Na4Ge2Se5 (space group P-1) | r2SCAN+rVV10 | calculated minimum vertical gap between the valence and conduction bands: 2.29 eV
lithium cadmium chromium chloride Li2CdCrCl6 (space group P1) | hybrid DFT (HSE06) | calculated minimum vertical gap between the valence and conduction bands: 3.26 eV
cesium lithium thorium telluride Cs3LiTh3Te8 (space group R-3m) | r2SCAN+rVV10 | calculated minimum vertical gap between the valence and conduction bands: 1.50 eV | calculated electronic band gap E_g with SOC included: 1.33 eV
LaSCl (lanthanum sulfide chloride) (space group R-3m) | hybrid DFT (HSE06) | calculated minimum vertical gap between the valence and conduction bands: 4.16 eV | calculated electronic band gap E_g with SOC included: 4.16 eV
lanthanum yttrium aluminum oxide La3Y2Al3O12 (space group Ia-3d) | hybrid DFT (HSE06) | calculated minimum vertical gap between the valence and conduction bands: 5.04 eV | mass density: 5.29 g/cm³ | decomposition energy ΔE_d (compound minus competing phases): 32 meV/atom
SnBaGe3O9 (space group P-6c2) | GW (G₀W₀@r2SCAN) | calculated minimum vertical gap between the valence and conduction bands: 6.02 eV | spectral weight of the quasiparticle peak at the VBM: 0.78 | quasiparticle residue at the bottom of the conduction band: 0.85 | calculated electronic band gap E_g with SOC included: 5.87 eV | calculated SOC-corrected minimum direct gap: 6.02 eV
RaPuCl6 (space group R-3) | hybrid DFT (HSE06) | calculated minimum vertical gap between the valence and conduction bands: 2.93 eV
calcium aluminum chromium oxide Ca4Al6CrO16 (space group I-4) | hybrid DFT (HSE06) | calculated minimum vertical gap between the valence and conduction bands: 4.26 eV | calculated electronic band gap E_g with SOC included: 4.26 eV
thallium lead zirconium selenide Tl2PbZrSe4 (space group C2/c) | hybrid DFT (HSE06) | calculated minimum vertical gap between the valence and conduction bands: 1.74 eV | calculated electronic band gap E_g with SOC included: 0.81 eV | calculated SOC-corrected minimum direct gap: 1.63 eV
C16H8Br2F4N2 (space group P-1) | hybrid DFT (HSE06) | calculated minimum vertical gap between the valence and conduction bands: 4.18 eV | calculated electronic band gap E_g with SOC included: 4.09 eV
inverse spinel zinc orthostannate (space group P4_122) | HSEsol | calculated minimum vertical gap between the valence and conduction bands: 3.32 eV | mass density: 6.58 g/cm³ | decomposition energy ΔE_d (compound minus competing phases): 6 meV/atom; vs measured: Zn2SnO4 (spinel, Fd-3m): density 6.393 g/cm³ (X-ray density)
Al3NbO6 (space group P1) | DFT (r2SCAN) | calculated minimum vertical gap between the valence and conduction bands: 1.99 eV
CrPS4 (chromium thiophosphate) (space group C2/m) | hybrid DFT (HSE06) | calculated minimum vertical gap between the valence and conduction bands: 2.21 eV; vs measured: optical gap 1.4 eV (optical absorption edge)
BaSr2TeO6 (space group P21/c) | hybrid DFT (HSE06) | calculated minimum vertical gap between the valence and conduction bands: 5.24 eV | calculated electronic band gap E_g with SOC included: 4.94 eV | calculated SOC-corrected minimum direct gap: 5.24 eV; vs measured: BaSr2TeO6 (phase not stated): optical gap 5.16 eV (powder, doped with Dy3+, x = 0.02, diffuse reflectance Tauc plot)
CaS2 (calcium disulfide) (space group I4/mcm) | hybrid DFT (HSE06) | calculated minimum vertical gap between the valence and conduction bands: 3.07 eV | calculated electronic band gap E_g with SOC included: 2.13 eV
C15H24Cl2FeN24O8 (space group R3) | hybrid DFT (HSE06) | calculated minimum vertical gap between the valence and conduction bands: 4.27 eV | calculated electronic band gap E_g with SOC included: 4.25 eV
copper cadmium titanium oxide Cu3CdTi4O12 (space group Im-3) | DFT (r2SCAN) | calculated minimum vertical gap between the valence and conduction bands: 1.32 eV
Cu3PrCePb2Sr2O10 (space group Cm) | r2SCAN+U (remark: 4f levels left out) | calculated minimum vertical gap between the valence and conduction bands: 0.56 eV | calculated electronic band gap E_g with SOC included: 0.46 eV
Ba4SiAs4 (space group P-43n) | hybrid DFT (HSE06) | calculated minimum vertical gap between the valence and conduction bands: 1.61 eV | calculated electronic band gap E_g with SOC included: 1.52 eV
BaNi2V2O8 (space group R-3) | GW (G₀W₀@r2SCAN) | calculated minimum vertical gap between the valence and conduction bands: 3.66 eV | calculated electronic band gap E_g with SOC included: 3.65 eV | spectral weight of the quasiparticle peak at the VBM: 0.69 | quasiparticle residue at the bottom of the conduction band: 0.69
calcium gallium nitride Ca6GaN5 (space group P6_3/mcm) | DFT (r2SCAN) | calculated minimum vertical gap between the valence and conduction bands: 1.19 eV
sodium magnesium phosphide NaMgP (space group P4/nmm) | hybrid DFT (HSE06) | calculated minimum vertical gap between the valence and conduction bands: 2.47 eV
thallium holmium selenide TlHoSe2 (space group R-3m) | hybrid DFT (HSE06) (remark: 4f levels left out) | calculated minimum vertical gap between the valence and conduction bands: 2.54 eV | calculated electronic band gap E_g with SOC included: 1.56 eV | calculated SOC-corrected minimum direct gap: 2.38 eV
AcBeBrF4 (space group C2/m) | DFT (r2SCAN) | calculated minimum vertical gap between the valence and conduction bands: 4.67 eV | calculated electronic band gap E_g with SOC included: 4.62 eV